DFT results

With r²SCAN+SOC, we obtain for p-type transport in In2TeSe [P-6m2] (remark: The undoped crystal's own electrons and holes change the coefficient by 10 μV/K or more up to 10¹⁸ per cm³ at 600 K and up to 10¹⁹ at 900 K, and the second set's often at heavier doping and lower temperature too. Those values, of which some even have their sign reversed, hang on the gap, and on giving electrons and holes the same relaxation time. r2SCAN usually makes a gap too narrow. HSE06 gives these bands a gap of 0.59 eV) a 900 K Seebeck coefficient when doped to 1e+19 carriers per cubic centimeter of 266 μV/K, a 900 K Seebeck coefficient when doped to 1e+20 carriers per cubic centimeter of 152 μV/K and a 900 K Seebeck coefficient when doped to 1e+21 carriers per cubic centimeter of 56 μV/K.

With r2SCAN, we obtain for a self-localized electron in Rb4ThMo4O16 [C2/c] a self-trapping energy of 1.05 eV, an energy level below the conduction band minimum of 2.24 eV, a lattice distortion energy of 1.19 eV and a migration barrier of 0.39 eV.

With r2SCAN, we obtain for SrLaCu2O5 [P4/mmm] a magnetic moment of 0.00 μ_B/atom.

Calculations on Ba2CaSe3 [P-3m1] with PET-OMat-S (machine-learned potential) yield a minimum optical phonon frequency ω_min at the Γ point (imaginary modes negative) of 59.71 cm⁻¹, a directionally averaged lattice thermal conductivity κ_L at 300 K of 2.837 W m-1 K-1, a κ_L perpendicular to c at 300 K of 2.974 W m-1 K-1, a c-axis lattice thermal conductivity at 300 K of 2.562 W m-1 K-1 and an average lattice thermal conductivity of the isotopically pure crystal at 300 K of 2.882 W m-1 K-1.

With r2SCAN, we obtain for Ba3CdSi2O8 [P-3m1] a nearest-neighbour bond length d(Si–O) of 1.60 angstrom, a nearest-neighbour bond length d(Cd–O) of 2.29 angstrom and a nearest-neighbour bond length d(Ba–O) of 2.48 angstrom.

With r2SCAN, we obtain for Cs4ThMo4O16 [P2/c] an electron density-of-states effective mass of 10 m_0, an effective DOS N_c (T = 300 K) of 7.9e+20 per cm³, a spacing of the two lowest CBs of 0.00 eV, a hole effective mass of 18 m_0, a m_dh* of 10 m_0 and a valence band effective density of states N_v at 300 K of 7.9e+20 per cm³.

Calculations on Pb(111) in contact with Nb2C(01−11) with r²SCAN+rVV10 yield a work of separation of 1.85 J/m2, a work of adhesion (capped at twice the metal surface energy) of 0.93 J/m2, a Young–Dupré contact angle of 0 degrees and an interfacial spacing d of 2.41 angstrom.

Calculations on Si_C (4-fold site) in Al6C3N2 [R-3m] (1/12 substitution) with r2SCAN yield a lattice parameter a of 3.287 angstrom, a lattice parameter c of 40.84 angstrom, an avg. dopant–NN distance (4 neighbors) of 2.241 angstrom and a relative change in volume per atom of 3.351 %.

Calculations on LiScCoSb [F-43m] with HSE06 yield a calculated min. direct gap of 1.63 eV, a calculated E_g (with SOC) of 1.31 eV and a calculated minimum direct band gap with spin-orbit coupling of 1.59 eV.

Calculations on K2Zr3OF12 [R-3m] with r²SCAN shifted to the HSE06 gap yield an energy at which direct absorption first reaches 1 per micrometre of 7.66 eV, a calculated E_onset − E_g of 0.01 eV, an energy at which direct absorption first reaches 10 per micrometre of 7.66 eV, an α_direct at λ = 589 nm of 0.00 per μm and a theoretical maximum power conversion efficiency of a 0.5 μm thick solar cell from direct absorption of 0.0 %.

With r2SCAN, we obtain for Pd3Zn8 [C2/m] a worst-axis ρ_0λ of 17.3 ×10⁻¹⁶ Ω m².

Calculations on Br_Se in α-GeSe (at the chemical potential limit most favorable to the defect) with r²SCAN+rVV10 with HSE06 band edges yield a defect formation energy E^f for a mid-gap Fermi level of 1.05 eV.

Calculations on p-type transport in LiSi [I41/a] with HSE06+SOC yield a peak thermoelectric power factor per relaxation time at 300 K for a thermopower magnitude of 100 μV/K or more of 10 ×10¹⁰ W/(m K² s).

With r2SCAN, we obtain for Sc2Ni4Al3 [Cmce] a Re(ε) at 633 nm of -5.4 and an ε_2 at 633 nm of 18.

Calculations on K3Ca2PaTe6 [C2/m] with r²SCAN+rVV10 yield an electron density-of-states effective mass of 24 m_0, an effective DOS N_c (T = 300 K) of 2.9e+21 per cm³, a spacing of the two lowest CBs of 0.12 eV, a hole effective mass of 2.0 m_0, a m_dh* of 3.3 m_0 and a valence band effective density of states N_v at 300 K of 1.5e+20 per cm³.

With r²SCAN+rVV10, we obtain for LiAsF6·3H2O [P63mc] a volume per atom of 9.2 Å3/atom.

Calculations on K2Pt [Fm-3m] with r2SCAN yield an average Bader charge of K of 0.73 e and an average Bader charge of Pt of -1.47 e.

Calculations on the (11-20) surface of V2ZnN [R-3m] (5.7 Å thick film) with HSE06 yield a density of states within about 0.2 eV of the Fermi energy of 0.373 states/eV per atom.

Calculations on SiSeS [Cmmm] with r²SCAN+rVV10 yield an E_above_hull of 16 meV per atom, a cohesive energy (E_coh) of 4.14 eV atom⁻¹ and a crystal density of 3.11 g/cm^3. Experiment gives SiSeS (phase not stated) a density of 2.63 g/cm³ (orthorhombic, shock-synthesised).

With r²SCAN+rVV10, we obtain for Ba2RhIn [Cm] an EFG V_zz (Rh) of -8.41 ×10²¹ V/m², a (V_xx − V_yy)/V_zz at the Rh site of 1, an EFG V_zz (In) of 17.6 ×10²¹ V/m², a (V_xx − V_yy)/V_zz at the In site of 0.82, a magnitude of e²qQ/h at the In site of 329 MHz and a highest pure quadrupole resonance frequency of indium of 51.7 MHz.

With r²SCAN+rVV10, we obtain for AgGaGeSe4 [I-4] (300 K) a cutoff frequency for 50% of the phonon heat transport of 27 cm⁻¹ and a cutoff frequency for 90% of the phonon heat transport of 61 cm⁻¹.

Calculations on Ga2NAs [P-4m2] (+1.5% [110]/[001] shear strain) with HSE06 yield a calculated E_g (direct) of 0.569 eV, an E(ε) − E(0) of 0.912 meV per atom and a τ of 1.192 GPa.

Calculations on MgPdCuGe [F-43m] with r2SCAN yield a nearest-neighbour bond length d(Mg–Cu) of 2.67 angstrom, a nearest-neighbour bond length d(Mg–Pd) of 2.67 angstrom and a nearest-neighbour bond length d(Pd–Ge) of 2.67 angstrom.

With r2SCAN, we obtain for Ag12GaSn3 [P4/mmm] an interband ε_2 at 3 eV of 8.6 and an interband ε_2 at 5 eV of 4.3.

With r²SCAN+U, we obtain for Mg2FeNbO6 [R3] a Bader volume averaged over Mg sites of 4.7 Å³, a Bader volume averaged over Fe sites of 7.9 Å³, a Bader volume averaged over Nb sites of 9.0 Å³ and a Bader volume averaged over O sites of 13.3 Å³.

With r²SCAN shifted to the HSE06 gap, we obtain for Na6PbO5 [I4mm] a RI (long-wavelength limit) of 1.80, a high-frequency dielectric constant ε_∞ of 3.24, a refractive index n (λ = 589 nm) of 1.88, a double refraction at long wavelengths of 0.035, a birefringence at 589 nm of 0.037 and an energy at which direct absorption first reaches 1 per micrometre of 3.13 eV.

Calculations on Se_Zr× in Zr3TiIn3Se8 [R-3m] (supercell size: 30 atoms, reference: pure elements) with PBEsol yield a formation enthalpy of 3.23 eV.

With r²SCAN+SOC, we obtain for p-type transport in Sr2LaBiO6 [R-3] a 900 K Seebeck coefficient when doped to 1e+18 carriers per cubic centimeter of 881 μV/K, a 900 K Seebeck coefficient when doped to 1e+19 carriers per cubic centimeter of 683 μV/K, a 900 K Seebeck coefficient when doped to 1e+20 carriers per cubic centimeter of 485 μV/K and a 900 K Seebeck coefficient when doped to 1e+21 carriers per cubic centimeter of 288 μV/K.

Calculations on HfFe4In [F-43m] with r2SCAN yield a logarithmic derivative of the magnetic moment with respect to volume of 1.09 and a hydrostatic bulk modulus of 131 GPa.

Calculations on LaFe4Ga8 [I4/mmm] with r2SCAN yield a B_0 of 98 GPa.

Calculations on Ti2Ir3Zn2 [C2/m] with r2SCAN yield a C44 of 62.4 GPa, a C55 of 55.2 GPa, a C66 of 69.9 GPa, a C15 of 41.2 GPa, a C25 of 30.1 GPa and a C35 of 42.2 GPa.

Calculations on TiSe2 [P63/mmc] with LDA+SOC yield a calculated band gap E_g of 0.00 eV. When TiSe2 (1T, normal state (1x1x1), P-3m1) is measured, the band gap is 0.07 eV (300 K, earlier equilibrium experiments).